Computed values

HSE06 run on Zr₂TiO₆ (No. 136) finished: computed band-gap energy = 4.20 eV
EV93 run on Sr₄WSnO₈ (No. 123) finished: computed band-gap energy = 0.00 eV
vdW-DF3-opt1 run on AgNb₂B₆ (No. 191), keeping the MgNb₂B₆ lattice finished: computed band-gap energy = 0.00 eV
B3LYP run on antifluorite sodium monosulfide finished: computed band-gap energy = 3.87 eV
HSE06 run on Zr4NiCu (Cmmm) finished: computed band-gap energy = 0.00 eV
HSE06 run on CaAl₁.₇₅Lu₀.₂₅O₄ (No. 62), chemically disordered alloy finished: computed band-gap energy = 6.37 eV
r²SCAN run on Cu₁₂Zn₃Si (No. 123) finished: computed band-gap energy = 0.00 eV
r2SCAN0 run on benitoite-type BaTiSi₃O₉ finished: computed band-gap energy = 6.26 eV
M08-SO run on RbK₂H₂F (No. 139), (001)-plane biaxial strain: +0.75% finished: computed band-gap energy = 6.65 eV
HSE06 run on Rb₄Zn₃F₁₀ (No. 139) finished: computed band-gap energy = 6.59 eV
WC run on Bi₄Ti₃O₁₂ (BIT) (No. 139), at a pressure of 2.5 GPa finished: computed band-gap energy = 1.62 eV; vs measured: Bi4Ti3O12 (phase not stated) at ambient pressure: band gap = 3.1 eV
HSE06 run on Ag₂CdSiTe₃Se (No. 8) finished: computed band-gap energy = 1.14 eV
HSE06 run on Tl₃Ce₂PrS₆ (No. 12) (remark: 4f levels left out) finished: computed band-gap energy = 2.41 eV
HSE06+D3 run on AuPS₂ (No. 6), 2D form, N = 2 layers finished: computed band-gap energy = 1.45 eV
HSE06 run on Sr₂SnN₂ (No. 64) finished: computed band-gap energy = 0.00 eV
LDA run on 4H-stannic sulfide (No. 186), at a pressure of 2 GPa finished: computed band-gap energy = 0.55 eV; vs measured: SnS2 (4-layer polytype, P63mc) at ambient pressure: band gap = 2.22 eV (optical absorption)
r2SCAN-L run on RbBa2TaO5 (Immm) finished: computed band-gap energy = 3.45 eV
HSE06 run on ordered Rb₂KSb₀.₅As₀.₅ (No. 187) finished: computed band-gap energy = 0.65 eV
HSE06 run on TaNb₂AlB₈ (No. 191) finished: computed band-gap energy = 0.00 eV
r2SCANh run on La₂₄ScIn₇O₄₈ (No. 8) finished: computed band-gap energy = 4.21 eV
HSE06 run on Ag₄SiP₈ (No. 88) finished: computed band-gap energy = 1.70 eV
revPBE0 run on Hf₂SnVO₈ (No. 35) finished: computed band-gap energy = 3.72 eV
HSE06 run on FrCmTe2 (P63/mmc) finished: computed band-gap energy = 2.01 eV
HSE06 run on Fe3Rh2Pd3 (Pmmm) finished: computed band-gap energy = 0.00 eV